DFT results

- La₂LiO₆Pd (space group P2₁/c, #14): HSE calculated min. direct gap 0.48 eV
- GeMn₂Se₄ (space group I4̄, #82): HSE calculated min. direct gap 2.16 eV
- CdIn2SnP4 (space group I-4): r2SCAN+rVV10 calculated min. direct gap 0.80 eV
- Na₃SbSc₂Te₆ (space group C2/m, #12): HSE calculated min. direct gap 2.23 eV, calculated band gap with SOC 1.88 eV, calculated smallest same-k valence-to-conduction gap with SOC 2.06 eV
- As₂Cu₂O₇ (space group C2/c, #15): HSE calculated min. direct gap 4.24 eV
- OPb (space group Aem2, #39): HSE calculated min. direct gap 2.81 eV, calculated band gap with SOC 2.37 eV, calculated smallest same-k valence-to-conduction gap with SOC 2.60 eV; vs experiment: OPb (P4/nmm): smallest direct gap 2.84 eV (300 K, optical absorption); OPb (phase not stated): band gap 2.8 eV
- SnSr₄Te₅ (space group R3̄m, #166): HSE calculated min. direct gap 2.00 eV, calculated band gap with SOC 1.78 eV
- Gd2Hf2O7 (space group C2/m): HSE calculated min. direct gap 5.92 eV, calculated band gap with SOC 5.71 eV
- BrI₆U₂ (space group P1, #1): HSE calculated min. direct gap 0.74 eV
- NaCl-type OSr: SCAN calculated min. direct gap 3.85 eV, calculated band gap with SOC 3.76 eV; vs experiment: smallest direct gap 5.79 eV (NaCl type, single crystal, 2 K, direct gap at X point), band gap 5.7 eV
- cubic CsClO4 (space group F-43m): HSE calculated min. direct gap 7.39 eV, calculated band gap with SOC 7.39 eV
- Ba4Mn3ScO12 (space group R-3m): HSE calculated min. direct gap 0.39 eV
- Br₆InScSn (space group P312, #149): HSE calculated min. direct gap 3.15 eV, calculated band gap with SOC 2.95 eV, calculated smallest same-k valence-to-conduction gap with SOC 3.08 eV
- AgAlCs₂F₆ (space group R3̄m, #166): HSE calculated min. direct gap 5.51 eV, calculated band gap with SOC 5.44 eV
- Ac3Tc2O10 (space group C2/m): HSE calculated min. direct gap 1.06 eV
- monoclinic fergusonite LuNbO₄: HSE calculated min. direct gap 5.32 eV